Simulation summary

CaCd2Sb2 [P-3m1]; GGA-PBEsol (remark: without LO-TO splitting); highest Γ-point phonon frequency 165 cm⁻¹
osmium monosilicide [P213], fixed CoSi cell; GGA-PBE (remark: without LO-TO splitting); highest Γ-point phonon frequency 590 cm⁻¹
yttrium vanadate [I41/amd]; GGA-PBEsol (remark: without LO-TO splitting); highest Γ-point phonon frequency 902 cm⁻¹; vs experiment: highest zone-centre phonon = 891 cm⁻¹ (powder, FT-Raman)
anti-CdI2-type ditantalum carbide, -3.6% (0001) biaxial strain; r²SCAN (remark: without LO-TO splitting); highest Γ-point phonon frequency 703 cm⁻¹
B2 IrAl [Pm-3m]; GGA-PBE (remark: without LO-TO splitting); highest Γ-point phonon frequency 293 cm⁻¹
Li2PtSe3 [C2/m]; r²SCAN+rVV10 (remark: without LO-TO splitting); highest Γ-point phonon frequency 352 cm⁻¹
AgScO2 [P63/mmc]; GGA-PBEsol (remark: without LO-TO splitting); highest Γ-point phonon frequency 672 cm⁻¹
B1 titanium(IV) carbide, +1.6% (110) biaxial strain; MEAM (force field) (remark: without LO-TO splitting); highest Γ-point phonon frequency 708 cm⁻¹
barium zinc fluoride [I41/a]; r²SCAN (remark: without LO-TO splitting); highest Γ-point phonon frequency 481 cm⁻¹
TaNbGe2 [P-6m2]; GGA-PBEsol (remark: without LO-TO splitting); highest Γ-point phonon frequency 320 cm⁻¹
InGa2AlO6 [Cm]; MACE-MPA-0 (machine-learned potential) (remark: without LO-TO splitting); highest Γ-point phonon frequency 693 cm⁻¹
InAg2Sb [P-6m2]; PET-MAD-S 1.6 (machine-learned potential) (remark: without LO-TO splitting); highest Γ-point phonon frequency 185 cm⁻¹
ordered AlP0.5Sb0.5 [P3m1], under 1 GPa pressure; GGA-PBEsol (remark: without LO-TO splitting); highest Γ-point phonon frequency 419 cm⁻¹
LaBiO2Br2 [P21/m]; r²SCAN+D4 (remark: without LO-TO splitting); highest Γ-point phonon frequency 479 cm⁻¹
diamond (carbon), +1.6% (001) biaxial strain; GGA-PBEsol (remark: without LO-TO splitting); highest Γ-point phonon frequency 1284 cm⁻¹; vs experiment: unstrained C (diamond, Fd-3m): highest zone-centre phonon = 1332 cm⁻¹ (single crystal, T2g, Raman)
w-BN [P63mc]; GGA-PBEsol (remark: without LO-TO splitting); highest Γ-point phonon frequency 1117 cm⁻¹; vs experiment: BN (hexagonal, P63/mmc): highest zone-centre phonon = 1370 cm⁻¹ (Lorentz oscillator parameters from literature infrared data)
BeZn2S2Se [P3m1]; PET-OMat-S (machine-learned potential) (remark: without LO-TO splitting); highest Γ-point phonon frequency 569 cm⁻¹
HfSnS3 [Pnma]; r²SCAN (remark: without LO-TO splitting); highest Γ-point phonon frequency 332 cm⁻¹
PdCuSnSb [P3m1]; PET-MAD-S 1.6 (machine-learned potential) (remark: without LO-TO splitting); highest Γ-point phonon frequency 219 cm⁻¹
rock-salt CaSe [Fm-3m], at 1 GPa; PET-OMAD-S (machine-learned potential) (remark: without LO-TO splitting); highest Γ-point phonon frequency 187 cm⁻¹; vs experiment: CaSe (Fm-3m) at ambient pressure: highest zone-centre phonon = 168 cm⁻¹ (single crystal, infrared reflection)
α-GeTe [R3m], at 1.5 GPa; GGA-PBEsol (remark: without LO-TO splitting); highest Γ-point phonon frequency 112 cm⁻¹; vs experiment: GeTe (rhombohedral ferroelectric, R3m) at ambient pressure: highest zone-centre phonon = 127 cm⁻¹ (Raman scattering)
cubic dimagnesium stannide, under 3 GPa pressure; r²SCAN (remark: without LO-TO splitting); highest Γ-point phonon frequency 244 cm⁻¹; vs experiment: Mg2Sn (antifluorite, Fm-3m) at ambient pressure: highest zone-centre phonon = 221 cm⁻¹ (ceramic, 300 K, Raman spectroscopy)
rubidium chloride [Pm-3m], fixed CsCl cell; GGA-PBEsol (remark: without LO-TO splitting); highest Γ-point phonon frequency 55 cm⁻¹; vs experiment: RbCl (Fm-3m): highest zone-centre phonon = 118 cm⁻¹ (film, far-infrared transmission)
IrReAs2Te2 [P21]; r²SCAN+rVV10 (remark: without LO-TO splitting); highest Γ-point phonon frequency 258 cm⁻¹
delafossite copper indium oxide [R-3m], under 1.5 GPa pressure; GGA-PBE (remark: without LO-TO splitting); highest Γ-point phonon frequency 636 cm⁻¹; vs experiment: CuInO2 (3-layer polytype, R-3m) at ambient pressure: highest zone-centre phonon = 678 cm⁻¹ (powder, Raman)
lithium beryllium phosphate [Pna21]; r²SCAN+rVV10 (remark: without LO-TO splitting); highest Γ-point phonon frequency 1189 cm⁻¹
Hf2VN3 [P-3m1]; GGA-PBEsol (remark: doubtful; without LO-TO splitting); highest Γ-point phonon frequency 572 cm⁻¹
rock-salt lead polonide; r²SCAN+rVV10 (remark: without LO-TO splitting); highest Γ-point phonon frequency 19 cm⁻¹
Rh3Pt [P-6m2]; PET-OMAD-S (machine-learned potential) (remark: without LO-TO splitting); highest Γ-point phonon frequency 245 cm⁻¹
rock-salt lanthanum monotelluride [Fm-3m]; PET-OMAD-S (machine-learned potential) (remark: without LO-TO splitting); highest Γ-point phonon frequency 145 cm⁻¹
InBO2 [P21]; r²SCAN+rVV10 (remark: without LO-TO splitting); highest Γ-point phonon frequency 1409 cm⁻¹
NaNbI2Cl6 [P-1]; r²SCAN+rVV10 (remark: without LO-TO splitting); highest Γ-point phonon frequency 365 cm⁻¹